Computed values

Calculations on a neutral As vacancy in KNa2Au3As2 [R-3m] (32-atom cell) with r2SCAN yield a mean radial shift ⟨Δr⟩ of the defect's first neighbours (negative if inward) of 0.056 Å and a displacement d_max of the most displaced host atom of 0.217 Å.
Calculations on half-Heusler HfRhSb with r2SCAN yield a maximum squared thickness-shear coupling factor of 0.4 %, a largest effective transverse piezoelectric coefficient of a clamped film of 0.26 C/m2 and a maximum energy harvesting figure of merit of 0.37 GPa.
Calculations on the potassium silver oxide KAgO2 [#15] (+1.5% biaxial strain in (001), no Poisson relaxation) with AM05 yield a theoretical smallest direct gap of 1.507 eV.
Calculations on C20H20AsF6O4S12 [#2] (external pressure of 3 GPa) with rVV10 yield a unit-cell parameter a of 5.229 Å, a b-axis length of 8.993 Å, a c lattice constant of 15.55 Å, a theoretical density of 2.266 g/cm3, a mean NN distance of 1.350 Å and a shortest center-to-vertex distance in the H coordination polyhedron of 1.089 Å. Experimentally, C20H20AsF6O4S12 (P-1) has a = 5.752, b = 9.428, c = 15.874 Å (single crystal, 293 K, single-crystal X-ray diffraction, on the paper's own axes).
With PBEsol, we obtain for Ag3AuS2 [R32] a theoretical energy band gap of 1.03 eV.
With r2SCAN, we obtain for the rubidium lithium silver chloride RbLi4Ag3Cl12 [#204] a magnitude of CQ(Cl) of 34.0 MHz and a highest ν_NQR(Cl) of 17.4 MHz.
With PET-MAD-S 1.6 (machine-learned potential), we obtain for the (010) face of Ta-Pd compound Ta4Pd [#69] (9.0 Å thick layer) a γ_surf of 2.47 J m⁻².
Calculations on AuSbF6 [#225] with r2SCAN yield an energy above the convex hull of 83 meV per atom, a cohesive energy of 3.33 eV atom⁻¹, a theoretical density of 4.31 g/cm3 and a SOC-corrected formation energy of -1.904 eV atom⁻¹.
With PBEsol, we obtain for Pd3Au3Cu3InSn2 [#2] a B0 of 151 GPa.
With r2SCAN, we obtain for the (100) face of zirconium tin oxide ZrSnO4 [#65] a surface ionization potential of 7.68 eV.
With r2SCAN with HSE06 band edges, we obtain for Mg vacancy in MgZnSeS [P3m1] an E(2-/-) - E_VBM of 1.92 eV and an E_CBM - E(2-/-) of 0.94 eV.
With HSE06, we obtain for Ra2PoSe2 [#139] a theoretical direct gap Eg^dir of 2.28 eV, a theoretical Eg^SOC of 1.47 eV and a theoretical smallest direct gap including spin–orbit coupling (SOC) of 1.82 eV.
Calculations on the sodium strontium osmium oxide Na3Sr2OsO6 [#12] with r2SCAN shifted to the HSE06 gap yield a refractive index extrapolated to infinite wavelength of 1.92, a high-frequency relative permittivity of 3.67, a refractive index n (λ = 589 nm) of 1.98, a long-wavelength refractive-index anisotropy of 0.043, an optical anisotropy Δn (589 nm) of 0.039 and an Abbe number Vd of 16.
With r2SCAN with HSE06 band edges, we obtain for Al_Hf in hafnium disulfide (HfS2) [#227] an E(-/+) - E_VBM of 0.31 eV and an E_CBM - E(-/+) of 1.12 eV.
Calculations on ruthenium diselenide (RuSe2) [#205] with LDA (remark: doubtful: it includes the strain energy of another functional's geometry) yield a ΔEf of -0.49 eV atom⁻¹. Measurements on RuSe2 (Pa-3) find a formation enthalpy of -161.5 kJ/mol, or -0.5579 eV/atom (pyrite type, 298 K).
Calculations on RbK(NO3)2 [#15] with r2SCAN yield a ⟨q_Bader⟩(Rb) of 0.91 e, a ⟨q_Bader⟩(K) of 0.90 e, a ⟨q_Bader⟩(N) of 0.88 e and a ⟨q_Bader⟩(O) of -0.60 e.